Crystal	Space group	Case	Functional	Remark	Result	expt.
HgZnSn2P4	I-42m	(001) surface	DFT-r2SCAN	-	surface formation energy 0.61 J m⁻²	-
YV6W	P21/m	-	DFT-r2SCAN	the magnetic order is undecided	maximum on-site magnetic moment 1.92 Bohr magnetons; volume magnetization μ0M 0.11 T; absolute value of the spin polarization at EF 4 %	-
Mg-Rh-Ga-Al compound Mg4Rh2GaAl	P-6m2	-	DFT-r2SCAN	-	magnitude of the Al quadrupole coupling constant 16.3 MHz; highest nuclear quadrupole resonance frequency of aluminum 4.90 MHz	-
Ho2O2S	P-3m1	conduction-band electrons	r2SCAN + spin-orbit coupling	-	thermopower at 900 K for a doping level of 1e+18 cm⁻³ -653 μV K⁻¹; thermopower at 900 K for a doping level of 1e+19 cm⁻³ -455 μV K⁻¹; thermopower at 900 K for a doping level of 1e+20 cm⁻³ -263 μV K⁻¹; thermopower at 900 K for a doping level of 1e+21 cm⁻³ -110 μV K⁻¹	-
Sr2FeGeN	P21/m	-	DFT-r2SCAN	-	mean Bader charge on strontium atoms 1.42 e; mean Bader charge on iron atoms 0.22 e; mean Bader charge on germanium atoms -1.40 e; mean Bader charge on nitrogen atoms -1.65 e	-
C9H21AuBr5P	Cc	-	r2SCAN+rVV10	-	energy above the hull (EAH) 33 meV atom⁻¹; cohesive energy 3.81 eV atom⁻¹; density 2.89 g/cm^3; DFT+SOC formation energy -0.211 eV atom⁻¹	-
calciotantite (CaTa4O11)	-	-	r2SCAN + spin-orbit coupling	-	spin splitting ΔEVB 2 meV; VB spin-splitting coefficient α 0.07 eV Å; spin-splitting energy ΔE (CB) 94 meV	-
Fe-Rh-Ga compound FeRh5Ga6	Immm	-	DFT-r2SCAN	-	average QTAIM atomic volume of Fe 12.0 Å³; average QTAIM atomic volume of Rh 16.3 Å³; average QTAIM atomic volume of Ga 11.1 Å³	-
Hf-Mo-In compound Hf5MoIn2	I4/mmm	-	DFT-r2SCAN	-	magnetic moment 0.00 μB per atom	-
InBi(001) on NiAl(110)	-	-	r2SCAN+rVV10	-	work of separation W_sep 1.16 J m⁻²; closest atomic contact across the interface 2.59 Å; contact potential difference Φ(InBi) − Φ(NiAl) -0.56 eV	-
RbMoSbO6	Ima2	(121) surface	DFT-r2SCAN	-	surface formation energy 0.89 J m⁻²	-
Mg-Ni compound MgNi2	Pnma	-	DFT-PBEsol	-	cell volume per atom 12.3 Å3/atom	MgNi2 (P63/mmc): volume = 13.29 Å³/atom (diffraction)
Mg-Nb-Ag-In compound Mg2Nb2Ag5In	P4mm	-	DFT-PBEsol	-	incompressibility 102 GPa	-
stannite Cu2HgGeS4	-	N on the S site, in the growth that favours it most	r2SCAN with HSE06 band edges	-	ΔEf(q = 0) with the Fermi energy at the VBM 3.38 eV; ΔEf(q = -1) with the Fermi energy at the VBM 3.44 eV	-
barium lanthanum vanadium oxide Ba2LaVO6	Fm-3m	-	DFT-r2SCAN	-	calculated Eg (direct) 1.93 eV	-
NaLi2SbBr6	R3	-	r2SCAN + spin-orbit coupling	-	band gap Eg including spin-orbit coupling (r2SCAN) 3.05 eV	-